Simulation summary

Q: What does hybrid DFT (HSE06) give for BaGa2O3S (Imm2)?
A: The calculated least direct gap is 4.36 eV, the density is 4.82 g/cm³ and the energy above competing phases is 7 meV/atom.

Q: What does hybrid DFT (HSE06) give for tetragonal ordered CdTe0.2S0.8 (I-4m2, No. 119)?
A: The calculated least direct gap is 1.43 eV, the calculated band gap with spin-orbit coupling is 1.20 eV and the calculated least direct gap with spin-orbit coupling is 1.20 eV.
In the lab, CdTe0.2S0.8 (alloy) shows an optical gap of 2.0 eV (film, direct allowed transition, Tauc plot). In the lab, CdTe0.2S0.8 (alloy, wurtzite, P63mc) shows an optical gap of 2.0 eV (film, direct allowed transition, optical transmission).

Q: What does hybrid DFT (HSE06) give for RbFeOsO6 (P312)?
A: The calculated least direct gap is 1.74 eV and the calculated band gap with spin-orbit coupling is 1.64 eV.

Q: What does DD-RSH-CAM with spin-orbit coupling give for monoclinic Bi7O5F11 (C2, No. 5) (at the r2SCAN geometry)?
A: The calculated least direct gap is 6.01 eV.
Experiment gives it a band gap of 4.05 eV (UV-vis diffuse reflectance).

Task: estimate the hybrid DFT (HSE06) result for orthorhombic Hf2HoNaO6 (Imm2, No. 44) (remark: 4f levels left out).
Answer: calculated least direct gap 6.01 eV

Q: What does hybrid DFT (HSE06) give for orthorhombic In5As3Se3 (Pmm2, No. 25)?
A: The calculated least direct gap is 0.87 eV and the calculated band gap with spin-orbit coupling is 0.87 eV.

Q: What does hybrid DFT (HSE06) give for monoclinic W2BiLaO9 (P2_1/c, No. 14)?
A: The calculated least direct gap is 3.48 eV and the calculated band gap with spin-orbit coupling is 3.10 eV.

Task: estimate the r2SCAN+rVV10 result for hexagonal Po2Se (P6_3mc, No. 186).
Answer: calculated least direct gap 0.82 eV and calculated band gap with spin-orbit coupling 0.00 eV

Task: estimate the r2SCAN+U result for triclinic V5CoO12 (P1, No. 1).
Answer: calculated least direct gap 0.46 eV

Q: What does hybrid DFT (HSE06) give for monoclinic BiAcCs2S4 (P2/m, No. 10)?
A: The calculated least direct gap is 2.87 eV, the calculated band gap with spin-orbit coupling is 2.04 eV and the calculated least direct gap with spin-orbit coupling is 2.36 eV.

Task: estimate the hybrid DFT (HSE06) result for triclinic C18H16CdN14O2 (P-1, No. 2).
Answer: calculated least direct gap 3.98 eV and calculated band gap with spin-orbit coupling 3.98 eV

Q: What does hybrid DFT (HSE06) give for monoclinic C10H4N2S4 (P2_1/c, No. 14)?
A: The calculated least direct gap is 3.05 eV and the calculated band gap with spin-orbit coupling is 3.05 eV.

Task: estimate the hybrid DFT (HSE06) result for BaZnTiF7 (P21/c).
Answer: calculated least direct gap 3.44 eV

Task: estimate the hybrid DFT (HSE06) result for monoclinic BeMgSe2 (Cm, No. 8).
Answer: calculated least direct gap 3.88 eV and calculated band gap with spin-orbit coupling 3.63 eV

Task: estimate the hybrid DFT (HSE06) result for monoclinic GaCuTeS (Cc, No. 9).
Answer: calculated least direct gap 1.62 eV and calculated band gap with spin-orbit coupling 1.55 eV

Q: What does hybrid DFT (HSE06) give for tetragonal Cd2TlRb2Br7 (I4/mmm, No. 139)?
A: The calculated least direct gap is 3.29 eV, the calculated band gap with spin-orbit coupling is 2.68 eV and the calculated least direct gap with spin-orbit coupling is 3.13 eV.

Task: estimate the hybrid DFT (HSE06) result for orthorhombic SnCuLaS3 (Cmcm, No. 63).
Answer: calculated least direct gap 2.17 eV, calculated band gap with spin-orbit coupling 1.95 eV and calculated least direct gap with spin-orbit coupling 2.15 eV

Q: What does hybrid DFT (HSE06) give for monoclinic Tl2KCl4 (C2/m, No. 12)?
A: The calculated least direct gap is 2.55 eV, the calculated band gap with spin-orbit coupling is 2.41 eV and the calculated least direct gap with spin-orbit coupling is 2.56 eV.

Task: estimate the hybrid DFT (HSE06) result for orthorhombic PuPa3N7 (Cmcm, No. 63).
Answer: calculated least direct gap 1.70 eV

Task: estimate the hybrid DFT (HSE06) result for cubic MnEuNaH6 (F-43m, No. 216).
Answer: calculated least direct gap 1.40 eV

Task: estimate the hybrid DFT (HSE06) result for cubic OsZrTe (F-43m, No. 216).
Answer: calculated least direct gap 1.06 eV

Task: estimate the hybrid DFT (HSE06) result for triclinic CH2N6O2 (P-1, No. 2).
Answer: calculated least direct gap 4.70 eV and calculated band gap with spin-orbit coupling 4.65 eV

Q: What does r2SCAN+U give for monoclinic VNbCa2O6 (P2_1/c, No. 14)?
A: The calculated least direct gap is 1.18 eV.

Task: estimate the hybrid DFT (HSE06) result for SrGeO3 (Pm-3m).
Answer: calculated least direct gap 2.73 eV and calculated band gap with spin-orbit coupling 2.01 eV
Experimentally, it has a smallest direct gap of 3.5 eV (cubic perovskite) and a band gap of 2.7 eV (cubic perovskite).

Q: What does hybrid DFT (HSE06) give for tetragonal TbKTe4 (P4/nbm, No. 125) (remark: 4f levels left out)?
A: The calculated least direct gap is 1.64 eV.

Q: What does hybrid DFT (HSE06) give for monoclinic MoTi2Ba3O9 (C2/m, No. 12)?
A: The calculated least direct gap is 0.78 eV.

Task: estimate the hybrid DFT (HSE06) result for tetragonal ThKRb2F8 (I-4m2, No. 119).
Answer: calculated least direct gap 0.37 eV and calculated band gap with spin-orbit coupling 0.36 eV

Task: estimate the hybrid DFT (HSE06) result for monoclinic Cs2GeSe3 (C2/m, No. 12).
Answer: calculated least direct gap 2.78 eV, calculated band gap with spin-orbit coupling 2.68 eV, density 4.00 g/cm³ and energy above competing phases -30 meV/atom
Experimentally, Cs2GeSe3 (monoclinic) has a density of 4.248 g/cm³ (X-ray density).

Task: estimate the hybrid DFT (HSE06) result for monoclinic RuCd2Na3O6 (C2/m, No. 12).
Answer: calculated least direct gap 2.52 eV

Q: What does GW (G₀W₀@r2SCAN) give for trigonal Bi4As2S3 (P-3m1, No. 164)?
A: The calculated least direct gap is 1.06 eV, the quasiparticle weight at valence top is 0.75 and the quasiparticle weight at conduction bottom is 0.78.

Q: What does hybrid DFT (HSE06) give for orthorhombic SnLi2SeS2 (Cmc2_1, No. 36)?
A: The calculated least direct gap is 3.17 eV, the calculated band gap with spin-orbit coupling is 3.12 eV, the density is 3.26 g/cm³ and the energy above competing phases is 2 meV/atom.

Q: What does hybrid DFT (HSE06) give for ramsdellite TiO2 (Pnma)?
A: The calculated least direct gap is 4.32 eV.
In experiments on TiO2 (anatase, I41/amd), the smallest direct gap is 3.5 eV.